First-principles data

compound; space group; system; expt.; method; result
WAs2; No. 12; -; -; DFT-r2SCAN; calculated E_g 0.0 eV
Zr3HfO8; No. 111; -; -; PBE0@PBE; calculated E_g 6.9 eV
CaCuZn; P-6m2; no spin; -; DFT-r2SCAN; "density 4.54 g/cm3; energy of cohesion 2.67 eV per atom; total density of states (TDOS) at E_F 0.501 per eV per atom"
chalcopyrite InAgSe2; No. 122; -; formation enthalpy = -241.8 kJ/mol; r2SCAN+rVV10; E_f -0.5 eV per atom
SnLa2Ca; No. 123; -; -; DFT-r2SCAN; net spin moment 0.0 μ_B/atom
KTaSiS5; P-1; -; -; r2SCAN+rVV10; E_f -1.1 eV per atom
Hg2GeS4; No. 82; -; -; DD-RSH-CAM with spin-orbit coupling; calculated E_g 2.3 eV
CoLaO3; No. 11; -; CoLaO3 (Pm-3m): volume = 11.15 Å³/atom (diffraction); r2SCAN+U; atomic volume 13 Å3/atom
GaAl2As2Sb; I-4m2; -; -; HSE06@PBE; calculated lowest direct bandgap 1.678 eV
GaBP2; No. 156; -; -; DFT (LDA); E_f -0.2 eV per atom
Ruddlesden-Popper Co2K3F7; -; -; -; r2SCAN+U; "maximum local magnetic moment 2.62 μ_B; magnetization 0.00 T; energy gain of the FM state over the most stable alternative spin configuration -42 meV per magnetic atom"
TiZrSi3Sb; No. 63; -; -; DFT-r2SCAN; E_f -0.6 eV per atom
Ti2HfN3; No. 139; -; -; PET-OMat-S (machine-learned potential); "shear modulus (VRH average) 147.5 GPa; Hill Young's modulus E_H 371.4 GPa; elastic stiffness coefficient c11 464.6 GPa; elastic stiffness coefficient c12 198.4 GPa; elastic stiffness coefficient c13 125.3 GPa; elastic stiffness coefficient c33 489.0 GPa"
NbTaAl2O8; No. 8; -; -; RPBE; hole effective mass (harmonic mean over directions) 2.901 m0
Si2H5Cl3; No. 4; -; -; r2SCAN+D4; "density 1.50 g/cm3; energy relative to competing phases -1 meV atom⁻¹"
rock-salt SnAs; Fm-3m; -1% uniaxial strain along [001]; -; DFT-PBEsol; atomic volume 23 Å3/atom
PdLiKAs2; No. 63; -; -; DFT-HSE06; calculated smallest direct gap 1.07 eV
AlBNP; No. 156; -; -; HSE06@PBE; calculated lowest direct bandgap 2.168 eV
K3NiF6; C2/m; -; -; the learned potential PET-OMATPES, at its own relaxed structure and not DFT's; "volume from machine-learning force field relaxation without DFT refinement 16.50 Å3/atom; MLIP formation energy of the MLIP-relaxed structure -2.673 eV per atom; energy above hull after MLIP-only relaxation 16 meV atom⁻¹"
TiRh3; P63/mmc; -; -; DFT-PBE; "elastic shear modulus 101 GPa; E 265 GPa"
AlSbO4; No. 113; -; -; DFT-HSE06; calculated E_g 3.7 eV
Na3AsSe4; No. 217; -; -; r2SCAN+rVV10; atomic volume 24 Å3/atom
Lu; No. 194; -; resistivity = 76.6 μΩ cm (in the basal plane, 295 K, handbook value), resistivity = 34 μΩ cm (single crystal, along c, at normal temperature), electron–phonon coupling constant = 0.31; DFT-PBEsol; "lowest zone-center optical phonon frequency (negative if imaginary) 73.12 1/cm; phonon resistivity ρ_ph perpendicular to c at T = 300 K 53.45 μΩ·cm; ρ_c (phonon-limited, 300 K) 24.68 μΩ·cm; dimensionless electron–phonon coupling λ_el-ph 0.574; electron mean free path λ (300 K) 2.685 nm"
orthorhombic CaCsI3; No. 62; -; density = 4.1 g/cm³ (single crystal); DFT-r2SCAN; "density 3.98 g/cm3; energy relative to competing phases 9 meV atom⁻¹; energy of cohesion 3.16 eV per atom"